monoclinic Nb3Ta8 (space group C2/m) by SevenNet-l3i5 (machine-learned potential) => lowest optical phonon frequency at Γ (imaginary shown as negative) 64.39 cm^-1
AgLiWO4 (space group I-4) by PBE0 => computed band-gap energy 5.01 eV
SrAl2O4 (space group P21) by r²SCAN => total (electronic + ionic) dielectric constant 8.8
trigonal RuNpRhO6 (space group P-31c) by r²SCAN => energy above the convex hull 80 meV atom⁻¹, E_coh 5.57 eV atom⁻¹, ρ_calc 8.69 g/cc, SOC-corrected formation energy -1.914 eV atom⁻¹
trigonal Th2PON (space group P3m1) by r²SCAN => shortest Th–N bond length 2.35 Å, shortest Th–O bond length 2.41 Å, shortest Th–P bond length 2.97 Å
hexagonal RuGe (space group P6/mmm) by HSE06 => computed band-gap energy 0.00 eV; vs measured: RuGe (B20 cubic, P213): band gap = 0.15 eV (ceramic, electrical resistivity)
monoclinic TcTl2Cl4F2 (space group C2/m) by r²SCAN+rVV10 => mean atomic spin moment of technetium including its induced spin density 3 μ_B
half-Heusler ZrNiGe (space group F-43m) by r²SCAN => highest linear electro-optical (Pockels) coefficient 1.76 pm/V, max. electro-optic FOM (n³r) 139 pm/V, max. EO figure of merit n³r/εr (εr parallel to the field) 5.97 pm/V, index of refraction 4.292
trigonal Sm2O2CN2 (space group P-3m1), N vacancy (V(N)) by r²SCAN with HSE06 band edges (remark: further charges may be stable) => number of unpaired electrons (q = +1) 0.00, number of unpaired electrons (q = 0) 1, number of unpaired electrons (q = -2) 1, number of unpaired electrons (q = -3) 0.00
CaCuCl6 (space group R-3) by SevenNet-0 (machine-learned potential) => E_form -1.01 eV atom⁻¹
monoclinic Rb3HSe2O8 (space group C2/c) by r²SCAN => linear pressure coefficient of Eg 59.7 meV/GPa, computed volumetric deformation potential of the energy gap -1.40 eV, computed derivative of the smallest direct gap with respect to ln V -1.40 eV, bulk modulus 23.5 GPa
orthorhombic La6GeBi2 (space group Amm2) by SevenNet-0 (machine-learned potential) (remark: doubtful) => VRH shear modulus G 8.10 GPa, modulus of elasticity (Hill average) 22.96 GPa, Poisson's ratio νH in the Hill approximation 0.417, polycrystalline P-wave velocity 2.795 km/s, transverse elastic wave velocity in the polycrystal 1.055 km/s, elastic Debye temperature θD 110.5 K
cubic Fe4SiGe3 (space group Im-3m) by MACE-MPA-0 (machine-learned potential) => volume per atom 11.3 Å³/atom
trigonal TiS2(0001) on top of tetragonal MgF2(110) by r²SCAN+rVV10 with HSE06 band edges => valence band discontinuity ΔEv (positive if higher in the film) 5.11 eV, conduction band discontinuity ΔEc (positive if higher in the film) -3.91 eV
orthorhombic Sr3AsO (space group Cmcm) by r²SCAN+rVV10 => layer strain upon isolation from the bulk -0.2 %, centre-to-centre layer separation in the crystal 12.07 Å, min. interlayer contact length 4.37 Å
monoclinic W4Gd2O15 (space group P21/c) by r²SCAN => linear pressure coefficient of Eg 22.3 meV/GPa, computed volumetric deformation potential of the energy gap -1.01 eV, computed derivative of the smallest direct gap with respect to ln V 0.24 eV, logarithmic volume derivative of the magnetic moment 0.01, bulk modulus 45.4 GPa
monoclinic Cu5SeS4 (space group C2/m) by r²SCAN+rVV10 => ρ_calc 5.10 g/cc, ΔE vs. competing phases 6 meV atom⁻¹, E_coh 3.83 eV atom⁻¹, DOS at EF 0.41 per eV per atom
orthorhombic Au6PtMg5 (space group Immm) by r²SCAN => E_form -0.55 eV atom⁻¹
tetragonal tungsten bronze Ta5LaK2O15 by r²SCAN shifted to the HSE06 gap => direct-transition absorption onset at α = 1 × 10⁴ cm⁻¹ 4.68 eV, computed absorption edge offset above Eg 0.61 eV, direct-transition absorption onset at α = 10 × 10⁴ cm⁻¹ 4.97 eV, α_dir(589 nm) 0.00 per μm, theoretical maximum power conversion efficiency of a 0.5 μm thick solar cell from direct absorption 0.0 %
Hf6MnAsP (space group P-6), spins alternating (10-10) planes by r²SCAN (remark: doubtful) => magnetic moment per atom 0.00 μB per atom
orthorhombic Ga2Ir3Ta2HfLi3Si (space group Imm2) by HSE06 => magnetic moment per atom 0.00 μB per atom
spinel CoCr2O4 (space group Fd-3m) by vdW-DF3-opt2 => computed smallest valence-to-conduction band separation at the same k-point 0.40 eV; vs measured: band gap = 2.5 eV (single crystal, 10 K, optical conductivity onset from reflectivity)
Na2Sn(BO3)2 (space group R-3) by r²SCAN => Vzz at the Na nucleus -0.014 ×10²¹ V/m², (Vxx − Vyy)/Vzz at the Na site 0.00, modulus of the sodium nuclear quadrupole coupling e²Qq/h 0.034 MHz, highest Na NQR frequency 0.017 MHz, Vzz at the Sn nucleus -1.06 ×10²¹ V/m², (Vxx − Vyy)/Vzz at the Sn site 0.00
monoclinic Sn2Zn3Sr (space group C2/m) by r²SCAN => volume-normalized absorption cross section of a small nanosphere in water (400–700 nm) 11 μm²/μm³, volume-normalized absorption cross section of a small nanosphere in water (700–1350 nm) 3.5 μm²/μm³
monoclinic MgCa5Te6 (space group C2/m), Mg-site Al (Al(Mg)), Δμ at the growth limit of lowest defect ΔHf by r²SCAN+rVV10 with HSE06 band edges => midgap formation energy 0.98 eV
wurtzite MgTe (space group P63mc) by r²SCAN+rVV10 => volume per atom 33.4 Å³/atom; vs measured: volume = 33.00 Å³/atom (diffraction)
AgTcF5 (space group C2/c) by r²SCAN => E_form -2.08 eV atom⁻¹
hexagonal Sn3AlZr5 (space group P63/mcm) by r²SCAN => volume per atom 21.5 Å³/atom; vs measured: volume = 21.16 Å³/atom (diffraction)
rhombohedral Co12Fe3W2Y2 (space group R-3m) by r²SCAN => volume per atom 13.2 Å³/atom
cubic TiScBa2O6 (space group Fm-3m), neutral H interstitial defect (H(i)), 30-site supercell by optPBE-vdW => electronic density of states near the Fermi level (within about 0.4 eV) 0.575 states/eV per atom, total spin magnetic moment of the cell 0.000 μ_B, highest spin magnetic moment among all atomic sites 0.001 μ_B
monoclinic SnInBr2F (space group P21/m) by r²SCAN+rVV10 shifted to the HSE06 gap => refractive index at 589 nm nearly normal to the ab plane 2.27, index of refraction at 589 nm along a principal axis tilted 8° from a 2.60, RI at 589 nm (along b) 2.72
Ni2PdB (space group Cmcm) by r²SCAN => C11 276 GPa, C12 209 GPa, C13 235 GPa, C22 316 GPa, C23 159 GPa, C33 271 GPa